According to r2SCAN+U+rVV10, monoclinic CrI₃ has a volume per atom of 34.5 A^3/atom.
According to DFT-PBEsol, LiZrIrSi (space group F4̄3m, no. 216) has a volume per atom of 14.5 A^3/atom.
According to DFT (r2SCAN), Pt₁₄CuGa (space group Amm2, no. 38) has a volume per atom of 15.0 A^3/atom.
At the DFT-PBEsol level, Rb2AgCuTe2 (space group P-6m2) shows a volume per atom of 32.1 A^3/atom.
At the PET-OMAD-S (machine-learned potential) level, Mg₃BN₃ (space group P4/mmm, no. 123) (uniaxial [001] strain of +2%) shows a volume per atom of 10.8 A^3/atom. In the lab, unstrained Mg3BN3 (P63/mmc) shows a volume of 12.46 Å³/atom (diffraction).
According to DFT-PBEsol, GdCu₄In (space group F4̄3m, no. 216) has a volume per atom of 15.3 A^3/atom.
At the DFT (r2SCAN) level, RhIrCu (space group P4/nmm) shows a volume per atom of 13.2 A^3/atom.
At the r2SCAN+rVV10 level, Ge₅Te₆ (space group R3̄m, no. 166) shows a volume per atom of 27.0 A^3/atom.
According to r2SCAN+rVV10, InSn3Bi (space group P21/m) has a volume per atom of 28.8 A^3/atom.
According to DFT (r2SCAN), rhombohedral GaMo₄S₈ has a volume per atom of 18.0 A^3/atom. Experimentally, GaMo4S8 (F-43m) has a volume of 17.77 Å³/atom (diffraction).
At the PET-OMAD-S+D3(BJ) (machine-learned potential) level, Cd₄S₃Se (space group Amm2, no. 38) shows a volume per atom of 24.8 A^3/atom.
According to hybrid DFT (HSE06), SrSc₂S₄ (space group Pnma, no. 62) has a volume per atom of 21.6 A^3/atom. Experiment gives it a volume of 21.44 Å³/atom (diffraction).
At the r2SCAN+rVV10 level, In₆SnTe₁₀ (space group C2, no. 5) shows a volume per atom of 36.0 A^3/atom.
At the hybrid DFT (HSE06) level, chalcopyrite ZnSiAs₂ shows a volume per atom of 21.7 A^3/atom.
According to rev-vdW-DF2, BaAl₄Se₇ (space group Pc, no. 7) has a volume per atom of 26.3 A^3/atom. Experimentally, it has a volume of 25.32 Å³/atom (93 K, diffraction).
At the DFT-PBEsol level, Bi₂Te₂O₇ (space group C2/m, no. 12) shows a volume per atom of 16.2 A^3/atom.
At the DFT (r2SCAN) level, Sr₂SnN₂ (space group Cmce, no. 64) shows a volume per atom of 20.2 A^3/atom.
At the DFT (r2SCAN) level, Ni8InSn2 (space group Immm) shows a volume per atom of 13.4 A^3/atom.
According to DFT (r2SCAN), MgAg₂Al₂ (space group C2/m, no. 12) has a volume per atom of 17.4 A^3/atom.
At the DFT (r2SCAN) level, PrBiO₂Cl₂ (space group P4mm, no. 99) shows a volume per atom of 18.9 A^3/atom.
At the DFT (r2SCAN) level, Na₂CaGe (space group Pmmn, no. 59) shows a volume per atom of 26.4 A^3/atom.
At the PET-MAD-S 1.6+D3(BJ) (machine-learned potential) level, LiHfIrSi (space group F4̄3m, no. 216) shows a volume per atom of 14.4 A^3/atom.
At the SevenNet-0 (machine-learned potential) level, Ba₂MgTe₂I₂ (space group I4/mmm, no. 139) shows a volume per atom of 40.7 A^3/atom.
According to DFT (r2SCAN), BaAuIn₃ (space group I4mm, no. 107) has a volume per atom of 27.9 A^3/atom.
At the DFT (r2SCAN) level, MgIr (space group C2/m, no. 12) shows a volume per atom of 15.3 A^3/atom.
According to rigid-ion Morse (force field), SnSiO4 (space group I-4) (+4.5% biaxial strain in the (001) plane) (remark: doubtful: it relaxed to a cell whose proportions differ from the given one's by over 8%) has a volume per atom of 22.7 A^3/atom.
At the DFT (LDA) level, Ag₃AuS₂ (space group R3̄m, no. 166) shows a volume per atom of 23.7 A^3/atom. Experiment gives Ag3AuS2 (P4132) a volume of 19.13 Å³/atom (diffraction).
According to HSEsol, Sn₂SeTe (space group R3̄m, no. 166) has a volume per atom of 28.5 A^3/atom.
According to PET-MAD-S 1.6+D3(BJ) (machine-learned potential), C₂I₄O₂Pt₂ (space group C2/c, no. 15) has a volume per atom of 28.2 A^3/atom.
At the r2SCAN+rVV10 level, Ti₄MnMoNi₂ (space group P4/mmm, no. 123) shows a volume per atom of 13.8 A^3/atom.
At the r2SCAN+rVV10 level, GeNb₂O₇ (space group C2, no. 5) shows a volume per atom of 12.4 A^3/atom.
According to DFT-PBEsol, Hf₄InPC₂ (space group P6̄m2, no. 187) has a volume per atom of 16.0 A^3/atom.